Computed values

We ran the learned potential PET-MAD, at its own relaxed structure and not DFT's on TaBeB [P63/mmc] and found that its volume in a learned potential, at its own relaxed structure is 9.87 Å³ per atom, its formation energy in a learned potential, at its own relaxed structures is -0.648 eV per atom and its energy above rivals in a learned potential, at its own relaxed structures is 20 meV per atom. We ran the learned potential PET-MAD, at its own relaxed structure and not DFT's on TiAg2F7 [P2_1, #4] and found that its volume in a learned potential, at its own relaxed structure is 14.17 Å³ per atom, its formation energy in a learned potential, at its own relaxed structures is -2.471 eV per atom and its energy above rivals in a learned potential, at its own relaxed structures is 0.0 meV per atom. We ran the learned potential PET-MAD, at its own relaxed structure and not DFT's on BaSnI [R-3m] and found that its volume in a learned potential, at its own relaxed structure is 43.42 Å³ per atom, its formation energy in a learned potential, at its own relaxed structures is -1.355 eV per atom and its energy above rivals in a learned potential, at its own relaxed structures is 60 meV per atom. When PbPa [Fm-3m, #225] is calculated with the learned potential PET-MAD, at its own relaxed structure and not DFT's, the volume in a learned potential, at its own relaxed structure is 30.11 Å³ per atom, the formation energy in a learned potential, at its own relaxed structures is 0.076 eV per atom and the energy above rivals in a learned potential, at its own relaxed structures is 301 meV per atom. When RhH2 (rhodium dihydride) [P-3m1, #164] is calculated with the learned potential PET-MAD, at its own relaxed structure and not DFT's, the volume in a learned potential, at its own relaxed structure is 6.76 Å³ per atom, the formation energy in a learned potential, at its own relaxed structures is 0.126 eV per atom and the energy above rivals in a learned potential, at its own relaxed structures is 126 meV per atom. We ran the learned potential PET-OMATPES, at its own relaxed structure and not DFT's on Al3NiTi3Si2 [P-62m, #189] and found that its volume in a learned potential, at its own relaxed structure is 14.47 Å³ per atom, its formation energy in a learned potential, at its own relaxed structures is -0.608 eV per atom and its energy above rivals in a learned potential, at its own relaxed structures is 78 meV per atom. When NaCl (sodium chloride) [R3m, #160] is calculated with the learned potential PET-MAD, at its own relaxed structure and not DFT's, the volume in a learned potential, at its own relaxed structure is 33.98 Å³ per atom, the formation energy in a learned potential, at its own relaxed structures is -2.008 eV per atom and the energy above rivals in a learned potential, at its own relaxed structures is 95 meV per atom. As measured, NaCl (Fm-3m) has a volume of 21.99 Å³/atom (293 K, diffraction) and a formation enthalpy of -411.2 kJ/mol (298 K, Kubaschewski thermochemical tables). We ran the learned potential PET-MAD, at its own relaxed structure and not DFT's on TiNbF6 [P4/mbm] and found that its volume in a learned potential, at its own relaxed structure is 15.83 Å³ per atom, its formation energy in a learned potential, at its own relaxed structures is -3.186 eV per atom and its energy above rivals in a learned potential, at its own relaxed structures is 167 meV per atom. When Ti2Ag3O [P-3m1] is calculated with the learned potential PET-MAD, at its own relaxed structure and not DFT's, the volume in a learned potential, at its own relaxed structure is 14.94 Å³ per atom, the formation energy in a learned potential, at its own relaxed structures is -0.883 eV per atom and the energy above rivals in a learned potential, at its own relaxed structures is 111 meV per atom. When TiAsS [Immm, #71] is calculated with the learned potential PET-MAD, at its own relaxed structure and not DFT's, the volume in a learned potential, at its own relaxed structure is 16.97 Å³ per atom, the formation energy in a learned potential, at its own relaxed structures is -1.084 eV per atom and the energy above rivals in a learned potential, at its own relaxed structures is 75 meV per atom.